Computed values

GeSn2Se2Te (Fmm2) by PET-OMat-S (machine-learned potential) -> ΔE_f -0.31 eV/atom
antiperovskite Er3AlC by r²SCAN -> wavelength at the reflectance minimum 670 nm, reflectance at the dip 41 %
Hf3MnFe8 (R3m, no. 160) by r²SCAN -> elastic shear modulus 93 GPa, tensile modulus 233 GPa
Mg2IrGa3 (P63/mmc, no. 194) by r²SCAN -> Ir-5d N(E_F) per eV per Ir atom 0.48, Ga-4s N(E_F) per eV per Ga atom 0.055, Ga-4p N(E_F) per eV per Ga atom 0.37
lanthanum copper oxysulfide (P4/nmm, no. 129) by r²SCAN -> maximum phonon wavenumber 561 cm-1, maximum longitudinal phonon frequency at the Gamma point 561 cm-1, mean vibrational frequency 207 cm-1, θ_D (from mean phonon frequency) 397 K, maximum phonon gap width Δω_max 0 cm-1, E_ZPE 38.5 meV/atom
Mg5Rh3 (Cmmm, no. 65) by r²SCAN -> mean Bader basin volume V_Bader of Mg 5.8 Å^3, mean Bader basin volume V_Bader of Rh 32.4 Å^3
Ca2GeSiN4 (I-4, no. 82), calcium-on-germanium antisite defect by r²SCAN with HSE06 band edges -> zero-phonon line for electron capture in charge state -1 2.99 eV, relaxation energy E_rel (electron capture, initial charge -1) 1.03 eV, mean phonon energy of the q → q − 1 electron-capture transition with q = -1 64 meV, classical ΔE_b for nonradiative electron capture at charge -1 0.93 eV, luminescence band maximum for radiative capture of an electron by the defect with charge -1 1.96 eV, PL band width W(300 K) for electron capture by the -1 state 0.66 eV
trigonal CaCd2As2 (0001) grown on cubic lead sulfide (111), coincidence cell 2 by r²SCAN+rVV10 -> work per unit area to separate the interface into two free surfaces 0.662 J m-2, minimum distance across the interface d_min 2.64 angstrom, interface dipole Δ 0.0406 eV
LaCo4B4 (001) (P42/n, no. 86), t_film = 3.8 Å by MS-PBEl -> vacuum work function 4.14 eV
MnPd7Sb2As2 (I4/mmm) by r²SCAN -> ΔE_f -0.36 eV/atom
YSc2Ga4 (Immm, no. 71) by r²SCAN -> ρλ along the worst axis 29.1 ×10⁻¹⁶ Ω m²
Na2Al(OH)4Cl (P4/nmm, no. 129) by r²SCAN -> mean Bader basin volume V_Bader of Na 8.9 Å^3, mean Bader basin volume V_Bader of Al 3.6 Å^3, mean Bader basin volume V_Bader of O 19.3 Å^3, mean Bader basin volume V_Bader of H 2.2 Å^3, mean Bader basin volume V_Bader of Cl 33.3 Å^3
Zn3Se2Te (P3m1, no. 156) by Stillinger-Weber (force field) -> shear modulus (VRH average) 32.40 GPa, modulus of elasticity (Hill average) 85.30 GPa, elastic tensor component C11 140.8 GPa, elastic tensor component C12 65.50 GPa, elastic tensor component C13 46.76 GPa, elastic tensor component C33 107.9 GPa
CHN5O2 (P21) by r²SCAN+rVV10 -> volume per atom 10.6 Å³ per atom [observed: volume 11.18 Å³/atom (123 K, diffraction)]
rhombohedral germanium telluride (11-20)/NaCl-type neodymium nitride (100) heterojunction by r²SCAN+rVV10 with HSE06 band edges (remark: 4f levels left out) -> VBO (GeTe − NdN) 0.567 eV, CBO (GeTe − NdN) 0.777 eV
4H-germanium (10-10), top layer Ge, then 2 Ge, from the bulk band edges by r²SCAN -> surface ionization potential 4.59 eV [observed: Ge (Fd-3m): surface ionisation energy 4.9 eV (sum of gap and electron affinity)]
Cu2Hg4Al2Te3Se5 (Pm, no. 6) by optB88-vdW (remark: doubtful: it includes the strain energy of another functional's geometry) -> ΔE_f -0.36 eV/atom
MnTiO3F (Cc) by r²SCAN+U -> volume per atom 10.7 Å³ per atom
In7PAs4Sb2 (R3m, no. 160) by GGA-PBEsol -> ΔE_f -0.13 eV/atom
SrIrIn2 (100) (Cmcm, no. 63), top layer SrIrIn2, then SrIrIn2 by r²SCAN -> vacuum work function 3.49 eV
Cd3Zn3S5Se (P3m1, no. 156), keeping the Mg3Zn3S5Se lattice by GGA-PBEsol (remark: doubtful) -> orientationally averaged electronic relative permittivity ε_r,∞ 6.432, n_avg (long-wavelength limit, mean over directions) 2.536
LiLa(CO3)2 (C2/c, no. 15) by r²SCAN (remark: without LO-TO splitting) -> ω_max(Γ) 1517 cm-1
Fe6InGe (P4/mmm, no. 123) by PET-OMat-S (machine-learned potential) -> shear modulus (VRH average) 54.43 GPa, modulus of elasticity (Hill average) 142.7 GPa, elastic tensor component C11 157.7 GPa, elastic tensor component C12 107.8 GPa, elastic tensor component C13 111.1 GPa, elastic tensor component C33 155.6 GPa
ScV2 (I4/mmm, no. 139) by r²SCAN -> Sc-3d N(E_F) per eV per Sc atom 0.79, V-3d N(E_F) per eV per V atom 1.13
C8H30N4O24Sc2 (P-1) by r²SCAN+rVV10 -> valence-band separation E_v1 − E_v2 0.01 eV
Ca12As5N2 (C2/m, no. 12) by r²SCAN+rVV10 -> Fermi-level density of states 0.31 per eV per atom
scandium dioxide (C2/m, no. 12), biaxially strained by -2.4% in the (001) plane by GGA-PBEsol -> average in-plane normal stress (+ tensile, − compressive) -8.269 GPa
Mg5Hf (P4/mmm, no. 123) by r²SCAN -> imaginary part of the interband dielectric function at 0.5 eV 47, imaginary part of the interband dielectric function at 0.75 eV 58, imaginary part of the interband dielectric function at 1 eV 73, imaginary part of the interband dielectric function at 1.25 eV 70, imaginary part of the interband dielectric function at 1.5 eV 40, imaginary part of the interband dielectric function at 2 eV 25
NaMo2O2(PO4)(P2O7) (P21/c) by r²SCAN+U -> C11 219 GPa, C12 7.7 GPa, C13 25.7 GPa, C22 100 GPa, C23 44.5 GPa, C33 76.2 GPa
silver tricyanomethanide (Ima2, no. 46) by r²SCAN (remark: signs depend on the cell's orientation) -> second-order NLO tensor element d31 -1.27 pm/V, second-order NLO tensor element d32 1.22 pm/V, second-order NLO tensor element d33 0.42 pm/V
VWO4 (Cmmm) by r²SCAN+U -> hydrostatic bulk modulus 238 GPa
AuF5 (C2/c) by r²SCAN+rVV10 -> Au-5d N(E_F) per eV per Au atom 0.75, F-2p N(E_F) per eV per F atom 0.40